rhombohedral SrY3Ir8 (space group R3m), 193Ir nuclear gamma resonance (NGR) spectrum by DFT (r2SCAN) => average isomer shift relative to Ir metal 1.09 mm/s
tetragonal LuTaO4 (lutetium tantalate) (space group I4_1/a) by DFT (r2SCAN) => volumetric mass density 9.74 g cm⁻³, formation energy with respect to competing phases 15 meV/atom, cohesive energy (E_coh) 7.41 eV atom⁻¹; vs experiment: LuTaO4 (phase not stated): density = 9.75 g/cm³
monoclinic ordered ZrS0.8Se1.2 (space group C2/m) by r2SCAN+D3(BJ) => E_form -1.69 eV atom⁻¹
Hf2Pd2InBi (space group I-42d), electrons by HSE06 + SOC => Seebeck coefficient at 900 K and a carrier concentration of 1e+18 cm⁻³ -76 uV/K, Seebeck coefficient at 900 K and a carrier concentration of 1e+19 cm⁻³ -201 uV/K, Seebeck coefficient at 900 K and a carrier concentration of 1e+20 cm⁻³ -264 uV/K, Seebeck coefficient at 900 K and a carrier concentration of 1e+21 cm⁻³ -108 uV/K
Ca3Sn4 (space group Immm) by DFT (r2SCAN) => ⟨V_Bader⟩(Ca) 16.3 Å3, ⟨V_Bader⟩(Sn) 41.4 Å3
1:2 ordered perovskite barium magnesium niobate, Co(Mg) defect by r2SCAN with HSE06 band edges (remark: further charges may be stable) => emission bandwidth at 300 K for electron capture by a center of charge +1 0.60 eV
orthorhombic Er3CrS6 (space group Pnnm) by DFT (r2SCAN) (remark: 4f levels left out) => E_hull 8 meV/atom, volumetric mass density 6.36 g cm⁻³, μ_net without 4f moments 3 μB per formula unit
orthorhombic CaB3O5(OH) (space group Pna2_1) by DFT (r2SCAN) => frequency of the most intense IR-active phonon 936 1/cm, infrared intensity IIR of the strongest IR-active phonon 1197 km/mol, sum of IR intensities 9559 km/mol, max. polar LO freq. 3607 1/cm
L21 TiCo2Al, +2% strain applied along the [001] axis by DFT (r2SCAN) => V/N 12.3 Å³ per atom
Rh(111)/CdF2(111) interface by r2SCAN+rVV10 => vertical distance across the interface 2.14 angstrom
HfMo2O8 (space group R-3) by DFT (r2SCAN) => net magnetic moment μ 0.00 Bohr magnetons per atom
K2MnGeTe4 (space group I-42m) by r2SCAN+rVV10 => TCW -82 K
Zr4CN (space group Imma), (211) surface by DFT (r2SCAN) => surface formation energy 2.04 J/m^2
NaMgAl13Te20 (space group P1), (10-1) surface by r2SCAN+rVV10 (remark: may be polar) => surface formation energy 0.32 J/m^2
monoclinic Rb3NaU2Se6 (space group C2/m) by r2SCAN+rVV10 => computed insulating-spin bandgap 2.92 eV
orthorhombic BaGe (barium monogermanide) (space group Cmcm) by the RPA on formation and cohesion (on r2SCAN's orbitals) => formation energy in the random phase approximation -0.66 eV atom⁻¹, cohesive energy E_coh from ACFDT-RPA 3.49 eV atom⁻¹
tetragonal Rb2CaTa2O7 (space group I4/mmm) by DFT (r2SCAN) => SOC-corrected cohesive energy 6.15 eV atom⁻¹
orthorhombic ordered Si0.5Ge0.375Sn0.125 (space group Pmm2) by DFT (PBEsol) (remark: without LO-TO splitting) => maximum zone-center phonon frequency (no LO-TO splitting) 400 1/cm
cubic YScAgIn (space group F-43m) by DFT (r2SCAN) => unscreened Drude plasma energy 2.90 eV, energy of the lowest-lying plasmon 11.87 eV, localised surface plasmon Q factor (−ε1/ε2) for 633 nm light 0.03, total solar absorptance of an opaque surface 49 %, T_vis of a 10 nm film 36 %, average interband contribution to Im(ε) in the 800–2500 nm range 30
bilayer with phosphorene on top of HfS2 by r2SCAN+rVV10 => Eb 16.44 meV/Å², d_interlayer 3.409 angstrom, interface dipole potential step -0.083 eV
monoclinic SrAl4O7 (strontium dialuminate) (space group C2/c), Ni(Al) defect by the study of a defect (r2SCAN, against HSE06's band edges) => ΔHf of the defect at EF = E_VBM + Eg/2 in its most favorable growth limit 1.14 eV
tetragonal Gd3AlO (space group P-4m2) by hybrid DFT (HSE06) => E_form -1.33 eV atom⁻¹
orthorhombic Y4Pd3Zn (space group Pmm2) by DFT (r2SCAN) => ⟨V_Bader⟩(Y) 16.9 Å3, ⟨V_Bader⟩(Pd) 29.1 Å3, ⟨V_Bader⟩(Zn) 26.2 Å3
orthorhombic La5Ag2C2 (space group Pbam) by DFT (r2SCAN) => ⟨V_Bader⟩(La) 27.9 Å3, ⟨V_Bader⟩(Ag) 37.2 Å3, ⟨V_Bader⟩(C) 15.9 Å3
hexagonal ordered Cs0.5Rb0.5Se (space group P-62m) by r2SCAN+rVV10 => electron DOS effective mass 0.83 m₀, 300 K effective density of conduction-band states NC 1.9e+19 cm⁻³, ΔE to next CB 0.02 eV, effective mass of holes 3.3 m₀, density of states effective mass of holes 11 m₀, valence band effective density of states Nv at 300 K 9.2e+20 cm⁻³
SrFeO2I (space group C2/m) by r2SCAN+U shifted to the HSE06 gap => computed energy difference ΔE (absorption onset minus band gap) 0.69 eV, E_onset (direct absorption, α = 10/μm) 3.57 eV, absorption coefficient at 589 nm from direct transitions 0.00 per μm, maximum theoretical PV efficiency for a 0.5-micrometer-thick absorber (direct absorption only) 3.0 %
cubic MgZrPdHg (space group F-43m) by DFT (r2SCAN) (remark: without LO-TO splitting) => maximum zone-center phonon frequency (no LO-TO splitting) 234 1/cm
monoclinic Pt5Se4 (space group P2_1/c), dilute Al dopant by DFT (r2SCAN) (remark: it replaces Pt; with a chemical potential of -0.21 eV for the replaced atom) => ΔH_sol (elemental solute reference) -1.08 eV
trigonal CaMg2Bi2 (space group P-3m1) by r2SCAN+rVV10 => bulk modulus 40 GPa; vs experiment: bulk modulus = 36 GPa (resonant ultrasound spectroscopy)
U4PdGa12 (space group Im-3m) by DFT (r2SCAN) (remark: metallic, and in good metals electrons carry most of the heat) => Pugh's ductility index (B/G) 1.39, compressional wave velocity 4.36 km/s, shear sound velocity 2.64 km/s, average sound velocity 2.92 km/s, ΘD 327 K, minimal lattice thermal conductivity (k_min) 0.76 W/m-K
triclinic Hg2CdO2(SeO4) (space group P-1) by DFT (r2SCAN) => splitting of the top two valence bands 0.28 eV
rhombohedral Y2CoRu3 (space group R-3m), (0001) slab, terminated by half a layer of Co, with Y beneath by DFT (r2SCAN) => work function φ 2.71 eV